CuVAl (I4mm) was studied in DFT-HSE06, where its density of states N(E) averaged over approximately E_F ± 0.2 eV equals 0.339 states/eV per atom and its average Fermi velocity equals 5.811 10⁵ m/s.

Within DFT-r2SCAN, Ag2Ru5 (I4/mmm) is found to have a density of states N(E) averaged over approximately E_F ± 0.2 eV of 1.012 states/eV per atom.

WCuPtNi (I-4m2) was studied in DFT-HSE06, where its density of states N(E) averaged over approximately E_F ± 0.2 eV equals 0.516 states/eV per atom and its average Fermi velocity equals 3.884 10⁵ m/s.

Within BEEF-vdW, Hf3S5Te (P3m1) (under biaxial strain of +2.4% in the (0001) plane) is found to have a density of states N(E) averaged over approximately E_F ± 0.2 eV of 0.219 states/eV per atom, a strain energy per atom of 10.33 meV/atom and a mean in-plane stress σ_∥ (positive = tensile) of 2.833 GPa.

Within PBEsol+SOC, YMo2B6 (P6/mmm) is found to have a density of states N(E) averaged over approximately E_F ± 0.2 eV of 0.470 states/eV per atom.

Within DFT (LDA), B2 LuZn is found to have a density of states N(E) averaged over approximately E_F ± 0.2 eV of 0.877 states/eV per atom and an average Fermi velocity of 3.877 10⁵ m/s.

Within HISS, Sr3Al2Ge2 (0 1 0) (Immm) (4.8 Å thick layer) is found to have a density of states N(E) averaged over approximately E_F ± 0.2 eV of 0.812 states/eV per atom.

ordered Mg0.25Hg0.75O (I4/mmm) was studied in DFT-HSE06, where its density of states N(E) averaged over approximately E_F ± 0.2 eV equals 0.059 states/eV per atom.

Mn3Ge (Pm-3m) (+1.5% shear strain between [001] and [110]) was studied in DFT-PBEsol, where its density of states N(E) averaged over approximately E_F ± 0.2 eV equals 1.127 states/eV per atom, its average Fermi velocity equals 1.855 10⁵ m/s, its spin polarization P close to the Fermi level equals 62.04 %, its maximum local spin moment equals 1.671 μ_B, its strain energy per atom equals 1.159 meV/atom and its shear stress τ equals 2.116 GPa. As measured, Mn3Ge (P63/mmc) has an ordered moment of 2.5 μB (for Mn, roughly, at 100 K, by neutron diffraction, on a powder).

B2 ruthenium monosilicide (under uniaxial strain of -2.4% in the [111] direction) was studied in DFT (LDA), where its density of states N(E) averaged over approximately E_F ± 0.2 eV equals 0.105 states/eV per atom.

IrCuC4 (Cmmm) (in the IrCuO4 lattice) was studied in DFT-PBEsol, where its density of states N(E) averaged over approximately E_F ± 0.2 eV equals 0.416 states/eV per atom.

Within BEEF-vdW, Hf4N2AsTe (P-6m2) is found to have a density of states N(E) averaged over approximately E_F ± 0.2 eV of 0.407 states/eV per atom.

Within v2-sregTM, FePd2Rh (I-4m2) is found to have a density of states N(E) averaged over approximately E_F ± 0.2 eV of 1.166 states/eV per atom, an average Fermi velocity of 2.619 10⁵ m/s, a spin polarization P close to the Fermi level of -3.57 % and a maximum local spin moment of 3.160 μ_B.

Co4Rh (I4/m) was studied in LAK, where its density of states N(E) averaged over approximately E_F ± 0.2 eV equals 0.659 states/eV per atom, its spin polarization P close to the Fermi level equals -61.51 % and its maximum local spin moment equals 2.032 μ_B.

LaNiSi (I41md) was studied in DFT-PBEsol, where its density of states N(E) averaged over approximately E_F ± 0.2 eV equals 0.765 states/eV per atom.

MgTi3Ru4 (R-3m) (under biaxial strain of +1% in the (0001) plane) was studied in DFT-r2SCAN, where its density of states N(E) averaged over approximately E_F ± 0.2 eV equals 0.617 states/eV per atom, its strain energy per atom equals 2.498 meV/atom and its mean in-plane stress σ_∥ (positive = tensile) equals 2.898 GPa.

ScMgLa2 (Pmm2) was studied in DFT (LDA), where its density of states N(E) averaged over approximately E_F ± 0.2 eV equals 1.333 states/eV per atom and its average Fermi velocity equals 2.210 10⁵ m/s.

Within DFT-PBEsol, Au3Ag2Sn (R32) (in the Au3In2Sn lattice) is found to have a density of states N(E) averaged over approximately E_F ± 0.2 eV of 0.357 states/eV per atom, a ħω_p (directional average) of 4.985 eV, a Drude plasma frequency for light polarized in the basal plane of 4.983 eV, a free-carrier plasma energy in the c direction of 4.988 eV, a ρ × λ (directional average) of 16.43 10⁻¹⁶ Ω m² and a basal-plane ρλ of 17.08 10⁻¹⁶ Ω m².

SnGe4 (R3m) (+1.6% uniaxial strain along [0001], other dimensions held) was studied in DFT-HSE06, where its density of states N(E) averaged over approximately E_F ± 0.2 eV equals 0.021 states/eV per atom, its strain energy per atom equals 2.790 meV/atom and its stress along the uniaxial loading direction (positive for tension) equals 2.165 GPa.

Within DFT-r2SCAN, MnNi7 (Fm-3m) ((001) plane strained biaxially by -2.25%, remaining dimensions unchanged) is found to have a density of states N(E) averaged over approximately E_F ± 0.2 eV of 0.865 states/eV per atom, a spin polarization P close to the Fermi level of -67.74 %, a maximum local spin moment of 3.479 μ_B, a strain energy per atom of 15.88 meV/atom and a mean in-plane stress σ_∥ (positive = tensile) of -11.32 GPa.

Within DFT-HSE06, CaPd2Zn2 (I4/mmm) is found to have a density of states N(E) averaged over approximately E_F ± 0.2 eV of 0.290 states/eV per atom.

Within MS0, NbAu5 (Cmmm) (under biaxial strain of -1% in the (001) plane) is found to have a density of states N(E) averaged over approximately E_F ± 0.2 eV of 0.791 states/eV per atom, a strain energy per atom of 1.305 meV/atom and a mean in-plane stress σ_∥ (positive = tensile) of -0.898 GPa.

Mo4C (I4_1/amd) was studied in DFT-r2SCAN, where its density of states N(E) averaged over approximately E_F ± 0.2 eV equals 0.699 states/eV per atom.

Within rev-vdW-DF2, Ta2GeSeTe (P3m1) is found to have a density of states N(E) averaged over approximately E_F ± 0.2 eV of 0.322 states/eV per atom, a Voigt–Reuss–Hill shear modulus of 27.88 GPa, an E_VRH of 70.67 GPa, a single-crystal elastic constant C11 of 126.9 GPa, a single-crystal elastic constant C12 of 35.75 GPa and a single-crystal elastic constant C13 of 24.03 GPa.